formula, symmetry, case, measured, functional, remark, top zone-centre optical mode [1/cm]
MgS, R3m, on the lattice of MgSe, unstrained MgS (Fm-3m): highest zone-centre phonon = 240 cm⁻¹ (infrared spectroscopy), PBEsol, without LO-TO splitting, 314
Al₆O, R3̄m, -, -, r2SCAN, without LO-TO splitting, 676
Nb₅Pd, Cmmm, "+2% biaxial strain in the (010) plane, other dimensions held", -, PBEsol, without LO-TO splitting, 220
ZnTeO₃, Pnma, -, -, r2SCANh, without LO-TO splitting, 733
Hg2Mg2Se3Te, P-4m2, "+1.6% biaxial strain in the (100) plane, other dimensions held", -, LDA, "doubtful: differences from other cells or methods may come from unequal k-meshes, smearings or other settings; without LO-TO splitting", 284
Kr, P6₃/mmc, "+2% uniaxial strain along [1-100], other dimensions held", -, r2SCAN+D3(BJ), without LO-TO splitting, 48
MgCdSe2, P-4m2, on the lattice of MgCdS2, -, r2SCAN, without LO-TO splitting, 360
ScTiCuGa, P4mm, -, -, PBEsol, without LO-TO splitting, 249
Sc₂Co₃Ga, R3̄m, -1% uniaxial strain along [1-100], -, HSE06, without LO-TO splitting, 365
BaTi₂O₅, Pnma, -, BaTi2O5 (C2): highest zone-centre phonon = 881.5 cm⁻¹ (confocal Raman), r2SCAN, without LO-TO splitting, 905
MgSe, R3̄m, -, -, r2SCAN+rVV10, has imaginary modes; without LO-TO splitting, 302
Sc₃GaAlN₅, R3m, +1.5% uniaxial strain along [0001], -, r2SCAN, without LO-TO splitting, 766